First-principles data

1. lead(II) fluoride (PbF₂) (space group Amm2): G0W0 with spin-orbit coupling computed bandgap energy 5.7 eV; vs experiment: PbF2 (phase not stated): band gap = 5.8 eV (300 K)
2. fluorite-type lanthanum dihydride (space group Fm3̄m), at 10 GPa: DFT (PBEsol) computed bandgap energy 0.0 eV; vs experiment: LaH2 (Fm-3m) at ambient pressure: band gap = 0 eV (a metal, no gap)
3. Sr₂MgP₂ (space group Pnma): hybrid DFT (HSE06) computed bandgap energy 1.9 eV
4. molybdenum ditelluride (MoTe₂), ultrathin sheet: PBE0@PBE computed bandgap energy 2.3 eV
5. TlYS₂ (space group R3̄m), with the lattice vectors of TlBiS₂: PBE0@PBE computed bandgap energy 2.9 eV
6. ZnHgSe₂ (space group P3m1), with the lattice vectors of CdHgSe₂: DFT (PBE) computed bandgap energy 0.0 eV
7. Ti₃BiN (space group Cmcm): DFT (r2SCAN) computed bandgap energy 0.0 eV
8. Lu₃Ni₂ (space group C2/m): DFT (r2SCAN) computed bandgap energy 0.0 eV
9. magnesium sulphide (MgS) (space group P6₃/mmc): r²SCAN+rVV10 computed bandgap energy 3.6 eV
10. SrCaZrTiO₆ (space group I4̄): DFT (r2SCAN) computed bandgap energy 3.2 eV
11. Si3As4S12 (space group P23): DFT (r2SCAN) computed bandgap energy 1.0 eV
12. mercury gallium selenide (HgGa₂Se₄) (space group I4̄2m): DD-r²SCANH with spin-orbit coupling computed bandgap energy 1.7 eV; vs experiment: HgGa2Se4 (I-4): band gap = 1.95 eV (300 K, unpolarized, optical absorption)
13. HfZrN₂ (space group P4/mmm): DFT (r2SCAN) computed bandgap energy 0.0 eV
14. AlB₂N₂P (space group P3m1), biaxial ε_∥ = +0.75%, (0001) plane: PBE0 computed bandgap energy 1.7 eV
15. BaMg4GeAs2 (space group P63/mmc): hybrid DFT (HSE06) computed bandgap energy 1.0 eV
16. Ce₂Rh₃Ge₅ (space group Ibam): DFT (r2SCAN) computed bandgap energy 0.0 eV; vs experiment: band gap = 0 eV (a metal, no gap)